hexagonal Mn3Sn, single titanium impurity atom by r2SCAN (remark: it replaces Mn; with a chemical potential of 0.0 eV for the replaced atom) → solution energy E_sol (elemental solute reference) -0.69 eV
tetragonal CuInSe2 (110) covered by orthorhombic MoO3 (100) by r2SCAN+rVV10 with HSE06 band edges → ΔE_v (MoO3 relative to CuInSe2) -2.70 eV, ΔE_c (MoO3 relative to CuInSe2) -0.243 eV
monoclinic CeAg3Cl7 [Cm, No. 8] by r2SCAN+rVV10 → energy above the convex hull 61 meV/atom, energy of cohesion 3.46 eV/atom, density ρ 4.11 g/cm3
tetragonal Mg4CdIn3 [P4/mmm, No. 123] by r2SCAN → EFG V_zz (Cd) -1.38 ×10²¹ V/m², electric field gradient asymmetry η at the cadmium nucleus 0.00
tetragonal MgNi4B4 [P42/n, No. 86] by r2SCAN → EFG V_zz (Mg) 2.61 ×10²¹ V/m², electric field gradient asymmetry η at the magnesium nucleus 0.00, abs(C_Q) for Mg 12.5 MHz, highest nuclear quadrupole resonance frequency of magnesium 3.76 MHz, EFG V_zz (Ni) -1.57 ×10²¹ V/m², electric field gradient asymmetry η at the nickel nucleus 0.16
orthorhombic Ca8InAl2 [Immm, No. 71] by r2SCAN → avg. Bader vol. (Ca) 18.8 Å³, avg. Bader vol. (In) 69.5 Å³, avg. Bader vol. (Al) 65.9 Å³
orthorhombic Y2Pd4Ga3 [Cmce, No. 64] by r2SCAN → unscreened Drude plasma energy 3.55 eV, lowest bulk plasmon energy 13.16 eV, −Re(ε)/Im(ε) at a wavelength of 633 nm 0.35, solar-weighted absorptance of an optically thick sample 40 %, luminous transmittance of a 10 nm thick film 32 %, width of the energy range where the principal components of Re ε differ in sign 0.00 eV
tetragonal In2Se5 [I4/m, No. 87] by PBEsol → E_f -0.33 eV/atom
hexagonal La3RhIr2Sn3 [P-62m, No. 189] by r2SCAN → shear modulus μ 39.0 GPa, Young's modulus (Y) 104 GPa, Poisson ratio (ν) 0.34, density ρ 10.1 g/cm3, bulk modulus 108 GPa, universal anisotropy index A^U 0.16
Pmmn RuB2(110) on Fm-3m CdF2(111) by r2SCAN+rVV10 (remark: this method failed a lab check: work of separation) → work of separation 1.13 J/m^2
Fe2(CO3)3 [R3] by r2SCAN+U → B/G 1.99, longitudinal elastic wave velocity (v_l) 5.78 km s⁻¹, shear wave velocity 3.17 km s⁻¹, Debye sound velocity v_D 3.54 km s⁻¹, Debye temperature 461 K, minimum lattice thermal conductivity κ_min 1.3 W/(m K)
monoclinic In2PaBr4Cl2 [C2/m, No. 12] by r2SCAN+rVV10 → energy above the convex hull 22 meV/atom, energy of cohesion 3.72 eV/atom, density ρ 4.75 g/cm3, heat of formation with spin-orbit effects included -1.415 eV/atom
monoclinic C12H16CaCl2N4O4 [C2/c, No. 15] by r2SCAN+rVV10 → energy above the convex hull 157 meV/atom, energy of cohesion 4.78 eV/atom, density ρ 1.61 g/cm3
rhombohedral Y2Rh3Ge [R-3m, No. 166] by r2SCAN → ρ × λ (worst axis) 20.1 ×10⁻¹⁶ Ω m²
LiNbO3-type magnesium titanate [R3c, No. 161] by LDA (remark: doubtful) → conduction-band effective mass 1.88 m_0
LaNi2Ag3 [P6/mmm] by r2SCAN → imaginary dielectric function ε_2 (interband only) at 3 eV 9.6, imaginary dielectric function ε_2 (interband only) at 5 eV 4.6
monoclinic Sc6O5N [C2/m, No. 12] by r2SCAN → shear modulus μ 126 GPa, Young's modulus (Y) 309 GPa
trigonal InGeO3 [P-31m, No. 162] by HSE06+D3(BJ) → calculated minimum direct band gap 3.151 eV
triclinic C20H18I2N2O6Pd [P-1, No. 2] by r2SCAN+rVV10 shifted to the HSE06 gap → refractive index at 589 nm in a direction 45° from the a axis 1.59, refractive index n at 37° from [010] (λ = 589 nm) 2.03, refractive index at 589 nm at 32° to the c axis 2.14
Co8TiMn3Ga4 [Pm-3m] by r2SCAN → calculated band-gap energy 0.00 eV
orthorhombic NiMnO2(OH) [Cmc21, No. 36], 300 K by r2SCAN+U → frequency at 50% cumulative lattice thermal conductivity 101 cm⁻¹, frequency at 90% cumulative lattice thermal conductivity 249 cm⁻¹
amorphous 80.2In2O3-19.8SiO2 (mol%) by r2SCAN+rVV10 (remark: a learned potential made the glass) → harmonic heat capacity at 500 K 0.439 J g⁻¹ K⁻¹, harmonic heat capacity at 600 K 0.453 J g⁻¹ K⁻¹
ZrPd15Sn4 [P4/mmm] by r2SCAN → volume-normalised absorption cross-section of a small spherical particle in water over 400–700 nm 13 μm²/μm³, volume-normalised absorption cross-section of a small spherical particle in water over 700–1350 nm 2.8 μm²/μm³
pyrochlore La2Ti2O7 [Fd-3m] by HSE06 → volume 12.8 Å³ per atom; vs experiment: La2Ti2O7 (P21): volume = 12.65 Å³/atom (diffraction)